Computed values

crystal & space group & case & functional & result & observed \\
\hline
TeO$_2$ (tellurium dioxide) & P-42$_1$m, No. 113 & - & a learned potential, harmonic, on a structure that the potential relaxed and DFT didn't & upper edge divided by lower edge of the lowest-frequency gap in the phonon spectrum computed with a machine-learning force field (1 without a gap) 1.04; MLIP zero-point energy E$_{ZPE}$ 62.7 meV per atom; S$_{vib}$ (298 K, MLIP) 72.9 J/(mol K) & TeO2 (P41212): standard entropy 16.99 cal/(mol K) (298 K) \\
Rh2BeSi & Fm-3m & - & r2SCAN, harmonic, at constant volume & C$_V$(298 K) from r2SCAN harmonic phonons 86.8 J/(mol K) & - \\
gamma-CuTi-type ZrAg & - & - & PET-OMAD-S (machine-learned potential) & min. optical phonon freq. at Γ (imag. as negative) 127.4 cm-1; mean linear expansion coefficient α at 300 K 10.60 ppm/K; Grüneisen γ(300 K) 1.700; heat capacity C$_p$ at 300 K 48.78 J/(mol K); entropy at 298.15 K 75.46 J/(mol K) & - \\
TiMoN$_2$ & P-6m2, No. 187 & - & PET-OMAD-S (machine-learned potential) & min. optical phonon freq. at Γ (imag. as negative) 229.6 cm-1; mean linear expansion coefficient α at 300 K 5.618 ppm/K; linear thermal expansivity normal to the c-axis at 300 K 5.460 ppm/K; CTE ∥ c at 300 K 5.934 ppm/K; Grüneisen γ(300 K) 1.591; heat capacity C$_p$ at 300 K 73.28 J/(mol K) & - \\
Ti$_2$ReB$_2$ & P4/mbm, No. 127 & - & PBEsol, quasi-harmonic to first order, at constant pressure & constant-pressure heat capacity at 300 K calculated with PBEsol 95.5 J/(mol K) & - \\
half-Heusler LiInGe & F-43m & - & DFT (PBEsol) & min. optical phonon freq. at Γ (imag. as negative) 182.9 cm-1; mean linear expansion coefficient α at 300 K 16.91 ppm/K; Grüneisen γ(300 K) 1.315; heat capacity C$_p$ at 300 K 71.40 J/(mol K); entropy at 298.15 K 100.50 J/(mol K) & - \\
antifluorite rubidium telluride (Rb2Te) & Fm-3m, No. 225 & - & PET-OMAD-S (machine-learned potential) & min. optical phonon freq. at Γ (imag. as negative) 71.44 cm-1; mean linear expansion coefficient α at 300 K 35.52 ppm/K; Grüneisen γ(300 K) 1.570; heat capacity C$_p$ at 300 K 77.91 J/(mol K); entropy at 298.15 K 166.65 J/(mol K) & - \\
TlICl & I4/mmm & - & r2SCAN+rVV10, harmonic & ω$_{upper}$/ω$_{lower}$ of the lowest phonon gap (r2SCAN, 1 if none) 1; zero-point energy (r2SCAN) 14.5 meV per atom; S$_{vib}$(298 K, r2SCAN) 163.5 J/(mol K) & - \\
rutile magnesium fluoride (MgF2) & - & - & DFT (PBEsol) & entropy at 298.15 K 58.41 J/(mol K) & standard entropy 57.2 J/(mol K) (rutile, 298 K) \\
A15 Nb$_3$Ir & - & - & DFT (PBEsol) & min. optical phonon freq. at Γ (imag. as negative) 108.3 cm-1; mean linear expansion coefficient α at 300 K 5.473 ppm/K; Grüneisen γ(300 K) 1.651; heat capacity C$_p$ at 300 K 97.04 J/(mol K); entropy at 298.15 K 132.84 J/(mol K) & - \\
Ni$_4$As$_3$Se$_5$ & R3, No. 146 & - & PBEsol+DMFT at 600 K with a fixed double counting & magnetic-ion contribution to the states at the poorer edge of the DMFT gap (0 if there is no gap or a wide band sets it) 0.0 %; electronic heat capacity coefficient by DMFT 18 mJ/(mol K²) & - \\
Cd(IO3)2 & P21 & - & a learned potential, harmonic, at constant volume, on a structure that the potential relaxed and DFT didn't & harmonic vibrational heat capacity at T = 298 K using a machine-learning force field (MLFF) 173.7 J/(mol K) & - \\
TlRa2PaO6 & R-3 & - & r2SCAN, harmonic & ω$_{upper}$/ω$_{lower}$ of the lowest phonon gap (r2SCAN, 1 if none) 1.19; zero-point energy (r2SCAN) 42.0 meV per atom; S$_{vib}$(298 K, r2SCAN) 316 J/(mol K) & - \\
FeSi-type osmium monosilicide (OsSi) & P2$_1$3, No. 198 & - & DFT (PBEsol) & min. optical phonon freq. at Γ (imag. as negative) 119.1 cm-1; mean linear expansion coefficient α at 300 K 4.375 ppm/K; Grüneisen γ(300 K) 1.150; heat capacity C$_p$ at 300 K 43.28 J/(mol K); entropy at 298.15 K 50.60 J/(mol K) & - \\
InGa$_2$As$_3$ & I-4m2, No. 119 & - & DFT (PBEsol) & min. optical phonon freq. at Γ (imag. as negative) 54.75 cm-1; mean linear expansion coefficient α at 300 K 5.974 ppm/K; Grüneisen γ(300 K) 0.717; heat capacity C$_p$ at 300 K 141.36 J/(mol K); entropy at 298.15 K 211.68 J/(mol K) & - \\
2H-tungsten disulfide (WS2) & P6$_3$/mmc, No. 194 & - & r2SCAN+rVV10, harmonic, at constant volume & C$_V$(298 K) from r2SCAN harmonic phonons 63.0 J/(mol K) & heat capacity 63.5 J/(mol K) (C7, 298.15 K) \\
hcp scandium (Sc) & - & at 4 gigapascals & DFT (PBEsol) & min. optical phonon freq. at Γ (imag. as negative) 141.8 cm-1; mean linear expansion coefficient α at 300 K 6.349 ppm/K; Grüneisen γ(300 K) 0.725; heat capacity C$_p$ at 300 K 24.80 J/(mol K); entropy at 298.15 K 32.76 J/(mol K) & Sc (P63/mmc) at ambient pressure: heat capacity 25.52 J/(mol K) (298.15 K), standard entropy 34.78 J/(mol K) (298 K); Sc (hcp (α), P63/mmc) at ambient pressure: Grüneisen parameter 1.16 (298 K); Sc (α, close-packed hexagonal, P63/mmc) at ambient pressure: linear thermal expansion coefficient 10.2 10⁻⁶/K (polycrystal, 297 K) \\
Li$_2$Hg$_3$S$_4$ & P-1, No. 2 & - & PET-MAD, harmonic (on a structure that the potential relaxed and DFT didn't) & upper edge divided by lower edge of the lowest-frequency gap in the phonon spectrum computed with a machine-learning force field (1 without a gap) 1.25; MLIP zero-point energy E$_{ZPE}$ 35.1 meV per atom; S$_{vib}$ (298 K, MLIP) 335.7 J/(mol K); harmonic vibrational heat capacity at T = 298 K using a machine-learning force field (MLFF) 204.3 J/(mol K) & - \\
Li$_3$As (lithium arsenide) & P6$_3$/mmc, No. 194 & - & PET-OMAD-S (machine-learned potential) & min. optical phonon freq. at Γ (imag. as negative) 78.26 cm-1; mean linear expansion coefficient α at 300 K 24.43 ppm/K; linear thermal expansivity normal to the c-axis at 300 K 23.44 ppm/K; CTE ∥ c at 300 K 26.42 ppm/K; Grüneisen γ(300 K) 1.125; heat capacity C$_p$ at 300 K 87.40 J/(mol K) & - \\
BaMg$_5$Sb$_4$ & I-4m2, No. 119 & element: Ba & PET-MAD, harmonic (on a structure that the potential relaxed and DFT didn't) & upper edge divided by lower edge of the lowest-frequency gap in the phonon spectrum computed with a machine-learning force field (1 without a gap) 1.19; MLIP zero-point energy E$_{ZPE}$ 28.6 meV per atom; S$_{vib}$ (298 K, MLIP) 377 J/(mol K); harmonic vibrational heat capacity at T = 298 K using a machine-learning force field (MLFF) 235 J/(mol K); centroid of the Ba partial VDOS from a machine-learned force field (MLFF) 55 cm-1 & - \\
α-cristobalite GeO2 & P41212 & - & PET-OMAD-S (machine-learned potential) & min. optical phonon freq. at Γ (imag. as negative) 66.23 cm-1; mean linear expansion coefficient α at 300 K 8.663 ppm/K; Grüneisen γ(300 K) 0.247; heat capacity C$_p$ at 300 K 53.61 J/(mol K); entropy at 298.15 K 60.57 J/(mol K) & GeO2 (amorphous): linear thermal expansion coefficient 6 10⁻⁶/K; GeO2 (phase not stated): heat capacity 50 J/(mol K); GeO2 (rutile, P42/mnm): Grüneisen parameter 1.166 (293 K, thermal, from Hill average bulk modulus, ultrasonic pulse); GeO2 (tetragonal, P42/mnm): standard entropy 9.5 cal/(mol K) (298 K) \\
rock-salt lead selenide (PbSe) & Fm-3m, No. 225 & - & DFT (PBEsol) & mean linear expansion coefficient α at 300 K 18.21 ppm/K; Grüneisen γ(300 K) 2.051; heat capacity C$_p$ at 300 K 50.76 J/(mol K); entropy at 298.15 K 100.46 J/(mol K) & linear thermal expansion coefficient 19.4 10⁻⁶/K (295 K), Grüneisen parameter 1.65 (NaCl type), heat capacity 48.6 J/(mol K) (300 K), standard entropy 97.9 J/(mol K) (clausthalite, 298 K) \\
MgTe & F-43m & - & DFT (PBEsol) & mean linear expansion coefficient α at 300 K 3.802 ppm/K; Grüneisen γ(300 K) 0.357; heat capacity C$_p$ at 300 K 47.02 J/(mol K); entropy at 298.15 K 77.62 J/(mol K) & MgTe (phase not stated): standard entropy 74.48 J/(mol K) (298.15 K) \\
Cs$_2$RbAlF$_6$ & Fm-3m, No. 225 & - & PBEsol, harmonic, at constant volume & isochoric heat capacity at T = 298 K from harmonic lattice dynamics (DFT-PBEsol) 219 J/(mol K) & - \\